HSE run on NaBrO2 (P21/c) finished: calculated band gap Eg = 3.6 eV
HSE run on orthorhombic Os2Si3 (Pbcn) finished: calculated band gap Eg = 1.4 eV [experiment: band gap = 2.3 eV (direct, approximate)]
HSE run on Ba2AlTeO6 (R-3m) finished: calculated band gap Eg = 3.6 eV
HSE run on orthorhombic YRuO3 (100) (Pnma), thickness t = 11.6 Å finished: calculated band gap Eg = 1.5 eV [experiment: bulk YRuO3 (Pnma): band gap = 0.07 eV (temperature dependence of resistivity)]
r²SCAN run on tetragonal CeGdO2Te (I4mm) finished: calculated band gap Eg = 0.7 eV
HSE run on tetragonal NaMgAs (P4/nmm) finished: calculated band gap Eg = 1.8 eV
r2SCAN+U run on cubic Sr4Fe3ReO12 (Im-3m) finished: calculated band gap Eg = 0.7 eV
HSE run on Ag1.125Cu1.875PS4 (Pmn21), random alloy finished: calculated band gap Eg = 2.3 eV
r²SCAN run on orthorhombic LaPd5Si2 (Immm) finished: calculated band gap Eg = 0.0 eV
DD-PBE0 run on monoclinic Pb2ZnSe3 (Cc) finished: calculated band gap Eg = 1.4 eV
GGA-PBEsol run on Sc5SbSe5 (C2/m), (100) surface, 17.3 Å film finished: calculated band gap Eg = 0.0 eV
GGA-PBEsol run on CsSnBr3 (P4/mbm), on the lattice of CsPbBr3 finished: calculated band gap Eg = 0.5 eV
rVV10 run on HfPbSe3Te (P3m1) finished: calculated band gap Eg = 0.0 eV
r2SCAN+rVV10 run on monoclinic Ga2TeS2 (Cc) finished: calculated band gap Eg = 2.0 eV
HSE06+D3(BJ) run on monoclinic ZrTiSe2S2 (Cm), superlattice, 1/1 stacking finished: calculated band gap Eg = 0.5 eV
TM run on rhombohedral BaNi3 (R-3m) finished: calculated band gap Eg = 0.0 eV
rSCAN run on YSc2InN4 (P-42m) finished: calculated band gap Eg = 2.1 eV
HSE run on tetragonal CuMnBr4 (I-4) finished: calculated band gap Eg = 1.8 eV
DFT-LDA run on monoclinic CdMg3Se2STe (Cm) finished: calculated band gap Eg = 1.4 eV
HSE run on tetragonal CeSbN (P4/nmm) finished: calculated band gap Eg = 0.0 eV
HSE run on orthorhombic TaRuIrRh (Pmmm), in the TaRuIrCo lattice finished: calculated band gap Eg = 0.0 eV
r²SCAN run on trigonal TaNb3Ga2B2 (P3m1) finished: calculated band gap Eg = 0.0 eV
HSE run on NaAgIn2Se3Te (P1) finished: calculated band gap Eg = 1.6 eV
N12-SX run on monoclinic CdZn3S3Se (010) (Cm), thickness t = 7.8 Å finished: calculated band gap Eg = 3.4 eV
GW (G0W0 from r2SCAN) run on monoclinic LaAuSe2 (C2/m) finished: calculated band gap Eg = 1.9 eV
GW (G0W0 from r2SCAN) run on monoclinic CaLa2B10O19 (C2) finished: calculated band gap Eg = 9.1 eV [experiment: band gap = 8.3 eV]
HSE run on Hf3Ti2N5 (I4/mmm) finished: calculated band gap Eg = 0.0 eV
B3LYP run on stannite-type Cu2ZnGeS4 finished: calculated band gap Eg = 1.7 eV [experiment: band gap = 2.25 eV (stannite, 300 K, direct)]
HSE run on trigonal BiGeTe3 (P-31m) finished: calculated band gap Eg = 0.8 eV
HSE run on monoclinic NaSbO2F2 (P2_1/c) finished: calculated band gap Eg = 4.5 eV
AM05 run on cubic VInF3 (Pm-3m) (remark: doubtful: the gap is so narrow that the bands may be crossed or inverted) finished: calculated band gap Eg = 0.0 eV
HSE run on orthorhombic Ca5Si2O8(SO4) (Pnma) finished: calculated band gap Eg = 6.2 eV